Computed values

Compound, Symmetry, System, measured, Theory, Result
HgCdSeTe, Pmm2, -, -, PBEsol, lowest zone-center optical phonon frequency (negative if imaginary) 24.51 1/cm; mean Gruneisen parameter ⟨γ⟩ (300 K) 0.433; Cp (300 K) 97.40 J/(mol K); standard entropy at 298.15 K 194.96 J/(mol K)
YbZnSn, P63mc, element: Zn, -, "r2SCAN, harmonic, at constant volume", harmonic phonon specific heat C_ph at 298 K using the r2SCAN functional 72.9 J/(mol K)
LiMn₂FeO₆, R3, -, -, "PBEsol, harmonic", "ratio of upper to lower edge frequency of the lowest phonon band gap (PBEsol, 1 if no gap) 1; E_ZPE from PBEsol phonons 73.4 meV/atom; phonon entropy at 298 K calculated with the PBEsol functional 152 J/(mol K)"
L12 AuCu₃, -, at 12 GPa, "Cu0.75Au0.25 (Pm-3m) at ambient pressure: heat capacity 24.5 J/(mol K) (298.15 K, isothermal calorimetry), standard entropy 37.15 J/(mol K) (S(298.15 K) - S(0) from isothermal calorimetry); AuCu3 (AuCu3 I, ordered, Pm-3m) at ambient pressure: linear thermal expansion coefficient 15.9 10⁻⁶/K (293 K)", PBEsol, lowest zone-center optical phonon frequency (negative if imaginary) 142.4 1/cm; α_V/3 (300 K) 9.760 10⁻⁶/K; mean Gruneisen parameter ⟨γ⟩ (300 K) 2.113; Cp (300 K) 96.16 J/(mol K); standard entropy at 298.15 K 129.80 J/(mol K)
Au₄Tl₃, R3̄m, -, -, "PET-OMAD, quasi-harmonic to first order, at constant pressure (on a structure that the potential relaxed and DFT didn't)", molar heat capacity C_p at 300 K using a machine-learning force field 181.3 J/(mol K)
RbNaCu₂O₄, Pmmn, -, -, "r2SCAN+rVV10, harmonic, at constant volume", harmonic phonon specific heat C_ph at 298 K using the r2SCAN functional 156.8 J/(mol K)
NaFeF₆, R3̄, -, -, "PBEsol, harmonic", "ratio of upper to lower edge frequency of the lowest phonon band gap (PBEsol, 1 if no gap) 1.65; E_ZPE from PBEsol phonons 55.6 meV/atom; phonon entropy at 298 K calculated with the PBEsol functional 221.6 J/(mol K); constant-volume heat capacity at 298 K (PBEsol, harmonic approximation) 161.6 J/(mol K)"
antifluorite magnesium germanide (Mg2Ge), -, -, "linear thermal expansion coefficient 15 10⁻⁶/K (300 K), Grüneisen parameter 1.46 (polycrystal, 295 K, macroscopic value from thermal expansion and calorimetry), heat capacity 16.62 cal/(mol K) (298 K), standard entropy 20.67 cal/(mol K) (298 K)", PBEsol, lowest zone-center optical phonon frequency (negative if imaginary) 217.4 1/cm; α_V/3 (300 K) 15.43 10⁻⁶/K; mean Gruneisen parameter ⟨γ⟩ (300 K) 1.377; Cp (300 K) 70.65 J/(mol K); standard entropy at 298.15 K 88.86 J/(mol K)